{"formula": "D0a NbNi3", "case": "(001) face, t_film = 4.5 Å", "xc": "HSE06", "calculated band gap [eV]": 0.00}
{"formula": "YRh4In", "sg": "F-43m", "xc": "HSE06", "calculated band gap [eV]": 0.00}
{"formula": "ScInAl2N4", "sg": "P2/m", "case": "at 2 GPa", "xc": "DD-r²SCANH", "calculated band gap [eV]": 3.21}
{"formula": "Mg4PAsI2", "sg": "P2/m", "xc": "HISS+SOC", "calculated band gap [eV]": 1.66}
{"formula": "LiPt", "sg": "P-6m2", "xc": "r²SCAN", "calculated band gap [eV]": 0.00}
{"formula": "ScMoO4", "sg": "P2/c", "xc": "r²SCAN0", "calculated band gap [eV]": 2.79}
{"formula": "Rb4Br3Cl", "sg": "Pm-3m", "xc": "HSE06", "calculated band gap [eV]": 5.67}
{"formula": "GdPtP", "sg": "P-6m2", "xc": "HSE06", "calculated band gap [eV]": 0.00}
{"formula": "BaLaBS4", "sg": "C2/m", "xc": "HSE06", "calculated band gap [eV]": 2.99}
{"formula": "Cd5Te4Se", "sg": "I-4", "xc": "G0W0 with spin-orbit coupling", "calculated band gap [eV]": 1.48, "measured": "Cd5Te4Se (alloy, F-43m): band gap = 1.43 eV (photoluminescence)"}
{"formula": "Si7C6Ge", "sg": "R3m", "case": "at 1 GPa", "xc": "r²SCAN+rVV10", "calculated band gap [eV]": 0.00}
{"formula": "KNbOBr4", "sg": "C2", "xc": "HSE06", "calculated band gap [eV]": 2.79}
{"formula": "LaScPtPdZn4", "sg": "Amm2", "xc": "r²SCAN", "calculated band gap [eV]": 0.00}
{"formula": "Co2OS", "sg": "Pmmn", "xc": "PBEsol+DMFT", "calculated band gap [eV]": 0.00}
{"formula": "Nb2MoWSe8", "sg": "Pm", "xc": "MS2", "calculated band gap [eV]": 0.00}
{"formula": "NbCo2B4", "sg": "Immm", "case": "fixed CrCo2B4 cell", "xc": "HISS", "calculated band gap [eV]": 0.00}